r2SCAN meta-GGA predicts that Sr₆YAl(BO₃)₆ (R-3) has a slope of E_g versus pressure of 94.5 meV/GPa, a calculated ∂E_g/∂(ln V) of -8.63 eV, a calculated rate of change of the minimum vertical gap with the natural logarithm of volume of -8.75 eV and a bulk modulus of 91.3 GPa.
r2SCAN+rVV10 gives 2H-molybdenum ditelluride (under uniaxial strain of -1.5% in the [1-100] direction) a lowest Γ-point phonon frequency excluding acoustic modes (imaginary reported as negative) of 23.57 cm-1, a direction-averaged lattice contribution to the thermal conductivity at room temperature of 18.87 W/m·K, a κ_L perpendicular to c at room temperature of 27.11 W/m·K, a κ_L along the c axis at room temperature of 2.402 W/m·K and a directionally averaged lattice thermal conductivity at room temperature without isotope scattering of 20.20 W/m·K. As measured, unstrained MoTe2 (P63/mmc) has a thermal conductivity of 19 W/(m K) (single crystal, in the basal plane, 300 K, beam-offset TDTR) and a thermal conductivity of 2.5 W/(m K) (single crystal, along c, 300 K, TDTR).
r2SCAN meta-GGA gives ordered Hf₀.₅Ti₀.₅O₂(111) (Cmmm) a specific surface energy of 1.31 J/m^2.
OFR2 predicts that Sr5LaN4 (C2/m) (-0.5% biaxial strain in the (100) plane) (remark: doubtful: the average over energy may be far from the value at the Fermi level itself, and can even change the other way) has a density of states within about 0.2 eV of the Fermi energy of 0.332 states/eV per atom.